derived from HSE06 and from r2SCAN's bands fitted to HSE06's (with spin-orbit coupling) gives InTiSbO6 in P42nm (temperature: 300, bands: hse06, carriers: holes, doping: 19) a calculated E_g^SOC of 3.75 eV.
Measurements on Ga (Cmcm) find a volume of 18.63 Å³/atom (220 K, diffraction). r2SCAN gives Ga in Fm-3m an atomic volume of 18.0 A^3/atom.
Experiment gives PdSi (Pnma) a density of 7.693 g/cm³ (MnP type, X-ray density) and a = 5.599, b = 3.381, c = 6.133 Å (diffraction, on the paper's own axes). PBEsol predicts that MnP-type PdSi in Pnma has a density of 7.652 g/cm3, an average nearest-neighbor distance of 2.432 Å, a lattice constant a of 5.550 Å, a cell parameter along the b axis of 3.458 Å, a cell length c of 6.084 Å and an average bond length from Si to its 8 closest atoms of 2.569 Å.
PBEsol predicts that HfV3N4 in No. 123 has an electronic density of states near the Fermi level (within about 0.2 eV) of 0.790 states/eV per atom, an isotropic shear modulus μ (Hill approximation) of 159.7 GPa, a VRH-averaged elastic modulus E of 406.1 GPa, an elastic stiffness c11 of 509.5 GPa, an elastic stiffness c12 of 253.7 GPa and an elastic stiffness c13 of 142.3 GPa.
GW (G₀W₀@r2SCAN) predicts that RbTaO2(OH)2 in No. 40 has a calculated electronic band gap of 5.16 eV.
PBEsol predicts that the point defect Ti_Cr in CrFeO3 in No. 155 (1 in 8) (remark: doubtful: the moment doesn't fit the electron count, so bands are partly filled on this k-mesh) has a total magnetic moment per cell of 2.841 μ_B and a maximum local spin moment of 3.337 μ_B.
HSE06 gives Li2CrO3 in No. 12 a largest atomic magnetic moment of 1.65 μ_B, a volume magnetization μ_0M of 0.00 T and an energy advantage of parallel spin alignment over the best alternative arrangement of -7 meV per magnetic atom.
HSE06, with the vacuum from r2SCAN+rVV10 predicts that the UTeO6 (110) surface in No. 63 has a surface HSE06-calculated ionization energy (IE) of 7.16 eV and a HSE06 electron affinity of the most stable surface of 3.77 eV.
r2SCAN+rVV10 gives LuHSe in P-6m2 an atomic volume of 15.4 A^3/atom.
r2SCAN+U predicts that RbCrICl2 in P42/mcm has a maximal altermagnetic spin-splitting energy of 0.55 eV, a mean altermagnetic band splitting of 0.140 eV and an energy of the lowest non-altermagnetic order relative to the lowest altermagnetic order of 10.7 meV per magnetic atom.
r2SCAN+rVV10 gives KSc2InTe4 in No. 10 a magnetic moment of 0.00 μ_B/atom.
Experiment gives HInO2 (Pmn21) an optical gap of 3.7 eV (at an unstated temperature, by diffuse reflectance, on a powder). HSE06@PBE predicts that HInO2 in No. 31 has a calculated minimum vertical band gap of 3.576 eV.
Experiment gives unstrained ZnO (wurtzite, P63mc) a hole mass of 0.59 m_e. AM05 predicts that wurtzite ZnO (+2% biaxial strain in the (0001) plane, other dimensions held) has a harmonic mean of the directional hole effective masses of 0.415 m₀, a strain energy per atom of 8.188 meV/atom and an average in-plane normal stress (+ tensile, − compressive) of 5.872 GPa.
r2SCAN with spin-orbit coupling gives Bi4Po3 in No. 166 an E_inv (r2SCAN, negative for inverted bands) of -0.31 eV.
Experimentally, unstrained HfZn2 (Fd-3m) has a volume of 16.34 Å³/atom (diffraction). PBEsol gives C15 HfZn2 (-0.8% biaxial strain in the (001) plane) an atomic volume of 15.6 A^3/atom.
r2SCAN predicts that W2CO2 in No. 166 has an atomic volume of 11.3 A^3/atom.
r2SCAN gives K5CdP in No. 187 an intrinsic resistivity at 300 K of 9.4 μΩ-cm.
Experiment gives KNi2Se2 (I4/mmm) a band gap of 0 eV (a metal, no gap). r2SCAN gives ThCr2Si2-type KNi2Se2 a calculated electronic band gap of 0.00 eV.
PBEsol gives the AgCu2AuSn2 (100) surface in No. 107 (8.2 Å film) a calculated electronic band gap of 0.00 eV.
CHGNet 0.3.0 (machine-learned potential) gives Cr2O3 in R-3c (+1.5% uniaxial strain along [11-20]) a strain energy per atom of 1.156 meV/atom and a σ (uniaxial, tension positive) of 2.381 GPa.
r2SCAN+U gives LiNiF4 in No. 5 a calculated electronic band gap of 1.17 eV.
r2SCAN+U gives CuFe3O6 in R3 a calculated direct gap E_g^dir of 0.93 eV.
PBEsol gives the MgCdSe2 (11-20) surface in No. 156 (4.3 Å film) a calculated minimum vertical band gap of 2.554 eV.
PBEsol gives Pt4SiH2 in No. 123 a magnetic moment of 0.00 μ_B/atom.
a test of r2SCAN+rVV10's magnetic order (no splitting calculated) predicts that CoMnPN3 in No. 9 has a mean AM spin splitting at the HSE06 level of 0.000 eV.
PET-OMat-S (machine-learned potential) predicts that CdCuP in No. 194 (remark: without LO-TO splitting) has a highest Γ-point phonon frequency of 287 1/cm.
Experimentally, CuAl2O4 (Fd-3m) has a volume of 9.33 Å³/atom (diffraction). r2SCAN gives CuAl2O4 in P-1 an atomic volume of 9.7 A^3/atom.
r2SCAN gives HfPtSi in No. 62 a density of 13.89 g/cm3, an E_compound − E_competing phases of -97 meV/atom, a cohesive energy per atom of 6.73 eV per atom and a density of states at the Fermi level of 0.07 per eV per atom.
In the lab, CdSnP2 (I-42d) shows a formation enthalpy of -89.8 kJ/mol. r2SCANh predicts that chalcopyrite CdSnP2 in No. 122 has an enthalpy of formation of -0.19 eV per atom.
r2SCAN+rVV10 predicts that Gd(OH)Se in P21/m has a largest atomic magnetic moment of 6.89 μ_B, a volume magnetization μ_0M of 0.00 T and an energy advantage of parallel spin alignment over the best alternative arrangement of -3 meV per magnetic atom.
r2SCAN+U (U by linear response) gives Mn2CrBr6 in No. 58 (element: Cr) a r²SCAN+U bandgap E_g (U from r²SCAN linear response, no V) of 3.34 eV.
PBE gives Cu2PdGa in No. 216 a smallest unscreened plasma frequency for any polarisation direction of 8.26 eV, a free-carrier plasma frequency along the direction where it is highest of 8.26 eV, a √⟨v_F²⟩ of 10.16 10⁵ m/s, a resistivity–MFP product of 7.3 10⁻¹⁶ Ω m², a ρ × λ (best axis) of 7.3 10⁻¹⁶ Ω m² and a ρλ along the worst axis of 7.3 10⁻¹⁶ Ω m².